[rMS-RPBEl] Ag2CuS4Sb in I-42m (remark: doubtful: it includes the strain energy of another functional's geometry): ΔEf = 0.0 eV atom⁻¹
[r2SCAN+rVV10] rhombohedral beta-copper(I) thiocyanate: mass density = 3.04 g/cm^3, energy relative to the most stable decomposition products = 302 meV/atom, cohesive energy per atom = 4.78 eV atom⁻¹; vs expt.: CuSCN (phase not stated): density 2843 kg/m³ (298 K)
[DFT (r2SCAN)] HfN2Sc in R-3m: ΔEf = -2.1 eV atom⁻¹
[DFT (r2SCAN)] In6LaSr5 in Cmmm: ε1 at 633 nm = -7.9, ε2 at 633 nm = 18
[hybrid DFT (HSE06)] AgF2Na in C2/m, (100) surface plane, thickness t = 5.4 Å: computed smallest direct gap = 4.459 eV
[r2SCAN0] Cs2HgS8Sn3 in P212121: computed Eg (direct) = 3.80 eV; vs expt.: band gap 2.72 eV (orthorhombic)
[DFT (r2SCAN)] Mo3Mn8Ir in P3m1: average net Bader charge per Mo atom = 0.26 e, average net Bader charge per Mn atom = 0.06 e, average net Bader charge per Ir atom = -1.25 e
[DFT (r2SCAN)] As3GaIr4La2 in P-4m2: density of states at the Fermi energy = 0.57 per eV per atom
[MACE-MPA-0 (machine-learned potential)] AgLaSnSr in F-43m: Hill shear modulus = 21.42 GPa, Hill Young's modulus EH = 55.24 GPa, c11 = 65.43 GPa, c12 = 32.92 GPa, c44 = 25.76 GPa, isotropic Poisson ratio (VRH) = 0.290
[DFT (r2SCAN)] Al3FeV12 in Pmmm: PDOS(EF) of vanadium 3d orbitals per eV per atom of V = 1.20, PDOS(EF) of iron 3d orbitals per eV per atom of Fe = 0.42, PDOS(EF) of aluminum 3p orbitals per eV per atom of Al = 0.20
[DFT (r2SCAN)] ScGe2SbS5 in Cm: lowest ω_opt(Γ) (< 0 if imaginary) = -106.9 1/cm
[DFT (r2SCAN)] Pd3AuP8 in R-3: unscreened intraband plasma energy = 2.78 eV, minimum principal-axis bare plasma energy ħω_p,min = 2.67 eV, ħω of the lowest plasmon = 20.23 eV, αs (opaque sample) = 48 %, T_vis of a 10 nm film = 16 %, spectral width of the indefinite-permittivity range = 0.00 eV
[DFT (r2SCAN)] D022 NbAl3 in I4/mmm, -2.4% biaxial strain in the (110) plane: mean density of states in a window of roughly ±0.2 eV centred on EF = 0.140 states/eV per atom, E(ε) − E(0) = 21.17 meV/atom, average in-plane stress (tensile positive) = -9.433 GPa
[DFT (r2SCAN)] ordered In0.25Ga0.25Al0.5N in I-42m, (001) plane strained biaxially by +2.4%, remaining dimensions unchanged: lowest ω_opt(Γ) (< 0 if imaginary) = 173.2 1/cm
[r2SCAN+rVV10 with HSE06 band edges] cubic YPd3(100)/trigonal CaZn2P2(0001) interface (remark: this method failed a lab check: a barrier's change between two metals on one substrate): electron barrier height = 1.01 eV, hole barrier height = 0.484 eV
[r2SCAN+SOC] bradleyite (CMgNa3O7P), holes (remark: The holes are so heavy that they may hop rather than move in bands, which the calculation assumes): Seebeck coefficient α for a doping density of 1e+18/cm³ at 300 K = 772 uV/K, Seebeck coefficient α for a doping density of 1e+19/cm³ at 300 K = 574 uV/K, Seebeck coefficient α for a doping density of 1e+20/cm³ at 300 K = 376 uV/K, Seebeck coefficient α for a doping density of 1e+21/cm³ at 300 K = 182 uV/K
[DFT (r2SCAN)] ordered Na0.5Li1.5ZrS3 in C2/m: electron effective mass along b = 0.37 m0, effective mass of electrons along the crystallographic c axis = 0.79 m0, effective electron mass along a* = 8.3 m0
[r2SCAN+U] Ca2O6ScU in P21/c: ΔE to next VB (same spin) = 0.00 eV, energy spacing ΔE between the α- and β-spin valence-band tops = 1.29 eV
[r2SCAN+U] Ba2Mn(BO3)2 in R-3m: highest phonon frequency ω_max = 1318 1/cm, frequency of the uppermost LO branch as q → 0 = 1318 1/cm, mean phonon frequency = 437 1/cm, Debye temperature ΘD based on the mean phonon frequency ⟨ω⟩ = 838 K, max. phononic bandgap width = 250 1/cm, vibrational energy at 0 K = 81.2 meV/atom
[r2SCAN with HSE06 band edges] AlCa3N3 in P21/c, point defect Ca_Al, optimal growth conditions for forming the defect (remark: further charges may be stable): defect formation energy of the +1 charge state for EF at the valence band edge = 3.00 eV, defect formation energy of the 0 charge state for EF at the valence band edge = 2.93 eV, defect formation energy of the -1 charge state for EF at the valence band edge = 3.72 eV
[OFR2] Ba3PdSr2 in Immm (remark: doubtful: it includes the strain energy of another functional's geometry): ΔEf = -0.2 eV atom⁻¹
[r2SCAN+SOC] scandium(III) sulfide in C2/m, n-type conduction: Seebeck coefficient α for a doping density of 1e+18/cm³ at 900 K = -665 uV/K, Seebeck coefficient α for a doping density of 1e+19/cm³ at 900 K = -470 uV/K, Seebeck coefficient α for a doping density of 1e+20/cm³ at 900 K = -275 uV/K, Seebeck coefficient α for a doping density of 1e+21/cm³ at 900 K = -103 uV/K
[MACE-MPA-0+D3(BJ) (machine-learned potential)] w-BN in P63mc: lowest ω_opt(Γ) (< 0 if imaginary) = 486.7 1/cm
[DFT (r2SCAN)] F6FrGaZn in Imma: F 2p PDOS per atom integrated over occupied states = 5.7, centre of gravity of the occupied F 2p states with respect to the top of the valence band = -2.98 eV
[r2SCAN+rVV10] AsGeTe2Th4 in P2/m: density of states at the Fermi energy = 0.70 per eV per atom
[r2SCAN+rVV10] C22H36F8I2N2O2 in P-1: average net Bader charge per C atom = 0.28 e, average net Bader charge per H atom = 0.02 e, average net Bader charge per O atom = -0.60 e, average net Bader charge per N atom = -0.33 e, average net Bader charge per I atom = 0.21 e, average net Bader charge per F atom = -0.67 e
[DFT (r2SCAN)] FeGeRuTi in F-43m, absolute temperature 600 K: lattice heat conductivity = 12 W/m-K, isotopically pure lattice thermal conductivity = 12 W/m-K, κph with boundary scattering for 100 nm grains = 9.1 W/m-K, lattice thermal diffusivity αL = 3.7 mm²/s, volumetric specific heat at constant volume = 3.13 MJ/(m³ K), heat-capacity-weighted phonon–phonon linewidth in per cent of frequency = 0.58
[HSE06+BSE] Cl3Si in R-3, under 0.5 GPa: lowest direct exciton binding energy = 1.924 eV, lowest dipole-allowed exciton energy = 4.591 eV, optical absorption threshold at 10 per micron = 4.737 eV, reflectivity R(λ = 589 nm) = 8.233 %, optical constant n at 589 nm = 1.805
[r2SCAN+rVV10] C6H4MoN6O8Zn2 in I-42m: mean Bader basin volume V_Bader of Zn = 10.2 Å3, mean Bader basin volume V_Bader of Mo = 11.5 Å3, mean Bader basin volume V_Bader of C = 9.5 Å3, mean Bader basin volume V_Bader of O = 17.1 Å3, mean Bader basin volume V_Bader of N = 11.6 Å3, mean Bader basin volume V_Bader of H = 6.2 Å3
[r2SCAN shifted to the HSE06 gap+SOC] scandium(III) telluride in R-3: long-wavelength index of refraction = 3.38, ion-clamped dielectric constant = 11.4, optical constant n at 589 nm = 3.87, birefringence in the long-wavelength limit = 0.041, Δn at 589 nm = 0.681, direct absorption onset at α = 1 μm⁻¹ = 0.81 eV
[DD-PBE0] HfS3 in P21/m, -4.5% uniaxial strain along [010]: computed Eg = 1.3 eV; vs expt.: unstrained HfS3 (P21/m): band gap 1.95 eV
[DFT (r2SCAN)] ST12 germanium, absolute temperature 300 K: phonon frequency below which 50% of the heat is carried = 41 1/cm, phonon frequency below which 90% of the heat is carried = 82 1/cm